Crystal; Space group; Functional; Remark; Result; observed
orthorhombic C12H8N2O4Zn; Fdd2; HSE06; -; "calculated E_g (direct) 4.74 eV; calculated fundamental gap including spin–orbit effects 4.73 eV"; -
monoclinic NaSb; P21/c; PBE0; -; calculated E_g (direct) 1.70 eV; band gap 0.8 eV (monoclinic, approximate)
NaH3; C2/m; HSE06; -; "calculated E_g (direct) 4.95 eV; calculated fundamental gap including spin–orbit effects 3.94 eV"; -
monoclinic C14H15NO4; C2/c; r2SCAN+rVV10; -; calculated E_g (direct) 3.92 eV; -
Li2AlF5; Cmcm; HSE06; -; "calculated E_g (direct) 10.03 eV; calculated fundamental gap including spin–orbit effects 10.03 eV"; -
monoclinic Li2Mn(SO4)2·2H2O; P21/c; HSE06; -; calculated E_g (direct) 6.17 eV; -
La2GeO4Se; Pbcm; HSE06; -; "calculated E_g (direct) 3.38 eV; calculated fundamental gap including spin–orbit effects 3.36 eV"; -
cubic Na6CdF8; Fm-3m; HSE06; -; "calculated E_g (direct) 6.84 eV; calculated fundamental gap including spin–orbit effects 6.83 eV"; -
tetragonal AlTiO3F; P42/m; HSE06; -; calculated E_g (direct) 3.93 eV; -
monoclinic Na4RuN3; Cc; HSE06; -; calculated E_g (direct) 1.81 eV; -
CaGeO3; Cmcm; HSE06; -; "calculated E_g (direct) 4.62 eV; calculated fundamental gap including spin–orbit effects 4.62 eV"; -
3R-MoSe2; R3m; GW (G₀W₀@r2SCAN); -; "calculated E_g (direct) 1.81 eV; renormalisation factor Z at the valence-band maximum 0.74; CBM quasiparticle weight Z 0.75; calculated fundamental gap including spin–orbit effects 1.25 eV; calculated lowest direct bandgap including spin-orbit interaction 1.70 eV"; "MoSe2 (P63/mmc): smallest direct gap 1.55 eV (single crystal, 300 K, A exciton transition energy, exciton binding not added, piezoreflectance); MoSe2 (R3m): optical gap 1.54 eV (nanostructure, 1 layer, photoluminescence)"
monoclinic AgNiFe4F15; P21/m; r2SCAN+U; -; calculated E_g (direct) 2.22 eV; -
monoclinic Na2CdGe2S6; Cc; HSE06; -; "calculated E_g (direct) 3.43 eV; calculated fundamental gap including spin–orbit effects 3.43 eV"; -
cubic BaZrO3; -; HSE06; -; calculated E_g (direct) 4.97 eV; smallest direct gap 4.86 eV (cubic perovskite, UV-visible transmittance)
orthorhombic SrPdO3; C2221; HSE06; -; "calculated E_g (direct) 2.57 eV; calculated fundamental gap including spin–orbit effects 2.47 eV"; -
monoclinic C11H12F2N4O3; P21; HSE06; -; "calculated E_g (direct) 4.37 eV; calculated fundamental gap including spin–orbit effects 4.32 eV"; -
C12H16Br2O2; P-1; HSE06; -; "calculated E_g (direct) 4.47 eV; calculated fundamental gap including spin–orbit effects 4.44 eV"; -
monoclinic MgSe2; C2/m; HSE06; -; "calculated E_g (direct) 0.57 eV; calculated fundamental gap including spin–orbit effects 0.55 eV; calculated lowest direct bandgap including spin-orbit interaction 0.55 eV"; -
beta-YbBO3; -; HSE06; -; calculated E_g (direct) 4.59 eV; -
rhombohedral Ba4PuRu3O12; R-3m; HSE06; -; calculated E_g (direct) 1.17 eV; -
C8H6N6NiZn; C2/c; HSE06; -; "calculated E_g (direct) 5.23 eV; calculated fundamental gap including spin–orbit effects 5.19 eV"; -
trigonal Ag2GaAlO4; P-3m1; GW (G₀W₀@r2SCAN); -; "calculated E_g (direct) 4.01 eV; renormalisation factor Z at the valence-band maximum 0.76; CBM quasiparticle weight Z 0.79; calculated fundamental gap including spin–orbit effects 2.48 eV; calculated lowest direct bandgap including spin-orbit interaction 4.00 eV"; -
rhombohedral Ba3TbInS6; R-3c; HSE06; 4f levels left out; calculated E_g (direct) 3.61 eV; -